1. K3VO3S [P21/m], holes: HSE06 + spin-orbit coupling (remark: The holes are so heavy that they may hop rather than move in bands, which the calculation assumes) Seebeck coefficient (1e+18 cm⁻³ doping, 600 K) 792 μV/K, Seebeck coefficient (1e+19 cm⁻³ doping, 600 K) 593 μV/K, Seebeck coefficient (1e+20 cm⁻³ doping, 600 K) 394 μV/K, Seebeck coefficient (1e+21 cm⁻³ doping, 600 K) 193 μV/K
2. K2Pb3Br8 [C2/m]: r²SCAN+rVV10 average QTAIM charge of K 0.86 e, average QTAIM charge of Pb 1.20 e, average QTAIM charge of Br -0.66 e
3. PaCo2SiC [Cmcm]: DFT-r2SCAN distance between the nearest cobalt and carbon atoms 1.84 Å, distance between the nearest cobalt and silicon atoms 2.33 Å, distance between the nearest protactinium and carbon atoms 2.54 Å
4. La11V4O26 [P-1]: r²SCAN+U occupation n_5d per La atom 1.1, mean energy of the filled lanthanum 5d states measured from the Fermi level -4.63 eV, occupation n_4f per La atom 0.2, mean energy of the filled lanthanum 4f states measured from the Fermi level -3.61 eV, occupation n_3d per V atom 2.9, mean energy of the filled vanadium 3d states measured from the Fermi level -5.90 eV
5. Hf3Fe4P4 [Immm]: DFT-r2SCAN worst-axis ρ0λ 27.0 ×10⁻¹⁶ Ω m², transport spin polarization Pt 4 %
6. Cu2AgZn2Al2 [C2/m]: DFT-r2SCAN unscreened plasma energy of the conduction electrons 7.55 eV, lowest of the three principal unscreened plasma energies 6.49 eV, lowest plasmon excitation energy 14.47 eV, negative of the ratio of the real to the imaginary part of the permittivity at 633 nm 1.0, solar absorptance of an opaque sample 23 %, visible light transmittance of a 10 nm film 20 %
7. AgInTeSe [Cc], silver-site strontium (SrAg), in the growth that favours it most: r²SCAN+rVV10 with HSE06 band edges defect formation energy of the +1 charge state for EF at the valence band edge 1.03 eV, defect formation energy of the 0 charge state for EF at the valence band edge 1.94 eV, defect formation energy of the -1 charge state for EF at the valence band edge 3.55 eV
8. LaZnSi [Pmmm]: DFT-r2SCAN Im ε_inter at ħω = 0.5 eV 35, Im ε_inter at ħω = 0.75 eV 15, Im ε_inter at ħω = 1 eV 14, Im ε_inter at ħω = 1.25 eV 18, Im ε_inter at ħω = 1.5 eV 24, Im ε_inter at ħω = 2 eV 16
9. ScTi3Sb2 [I4mm]: DFT-r2SCAN worst-axis ρ0λ 31.3 ×10⁻¹⁶ Ω m², transport spin polarization Pt 53 %
10. Cs3Cr2O8H [C2/c]: r²SCAN + spin-orbit coupling spin splitting ΔEVB 0.00 meV, valence-band spin-splitting strength αv 0.00 eV Å, spin-splitting energy ΔE (CB) 0.00 meV, linear spin-splitting coefficient of the conduction band 0.00 eV Å
11. β1-Mg3Nd: MACE-MPA-0 (machine-learned potential) average volume per atom 25.2 Å³/atom [experimental value: volume 25.23 Å³/atom (diffraction)]
12. ordered Cs0.5Rb0.5AuHg [P-3m1]: DFT-r2SCAN N(EF) 0.26 per eV per atom